DFT results

* PdHgCl6 (space group R-3c): HSE06 theoretical electronic band gap 1.95 eV
* Mo6BaSe6S2 (space group R-3): PBE theoretical electronic band gap 0.00 eV
* VAlNAs (space group P3m1): HSE06 theoretical electronic band gap 0.00 eV
* BiPb3Ba4O12 (space group P2/m): r2SCAN theoretical electronic band gap 0.00 eV [measured: BaPb0.75Bi0.25O3 (alloy, perovskite): band gap = 0 eV (a metal, no gap)]
* Na (space group Im-3m), +1% biaxial strain in the (110) plane: rVV10 theoretical electronic band gap 0.00 eV [measured: unstrained Na (bcc, Im-3m): band gap = 0 eV (a metal, no gap)]
* Sn4S5Se3 (space group R3m), -2.25% uniaxial strain along [1-100]: HSE06@PBE theoretical electronic band gap 1.19 eV [measured: unstrained SnS1.25Se0.75 (alloy, P-3m1): optical gap = 1.71 eV (300 K, piezoreflectance)]
* Sc2BiAlO6 (space group R3): WC theoretical electronic band gap 2.76 eV
* Be3B12C2 (space group R3m): r2SCAN theoretical electronic band gap 0.00 eV
* Ti2BiLiO6 (space group R3), +1% equibiaxial strain in (0001): HSE06 theoretical electronic band gap 4.06 eV
* NaCl-type strontium oxide, at p = 12 GPa: GW (G0W0@PBE) theoretical electronic band gap 4.86 eV [measured: SrO (Fm-3m) at ambient pressure: band gap = 5.8 eV]
* Ca3Au2Zn2P4 (space group P-3m1): r2SCAN+rVV10 theoretical electronic band gap 0.00 eV
* cesium hexafluorobismuthate (CsBiF6) (space group Fm-3m): r2SCAN theoretical electronic band gap 4.33 eV
* InIr2Sc (space group Fm-3m): PBEsol theoretical electronic band gap 0.00 eV
* Nb2InC MAX phase (space group P63/mmc): PBEsol theoretical electronic band gap 0.00 eV [measured: band gap = 0 eV (a metal, no gap)]
* AlB5N6 (space group P-6m2): HSEsol theoretical electronic band gap 3.93 eV
* AuSbSe2 (space group R3m), on the lattice of AuSbTe2: r2SCAN theoretical electronic band gap 0.00 eV
* WNbC (space group Pmn21): revPBE theoretical electronic band gap 0.00 eV
* TaK3Se2S2 (space group Fmm2): an optimally tuned hybrid with spin-orbit coupling theoretical electronic band gap 4.09 eV
* Na2LiS3H3 (space group Cm): r2SCAN+rVV10 theoretical electronic band gap 3.88 eV
* AlBaSiH (space group P3m1): r2SCANh theoretical electronic band gap 1.35 eV
* Cd2CuLuSe4 (space group Pnma): HSE06 theoretical electronic band gap 1.68 eV
* Ga3P2Sb (space group I-4m2): PBEsol+D3 theoretical electronic band gap 0.52 eV [measured: Ga3P2Sb (alloy, F-43m): band gap = 1.7 eV (film, spectroscopic ellipsometry)]
* indium oxyiodide (InOI) (space group Pmmn): rev-vdW-DF2 theoretical electronic band gap 0.86 eV
* PdK2Se2 (space group Cmc21): r2SCAN theoretical electronic band gap 1.20 eV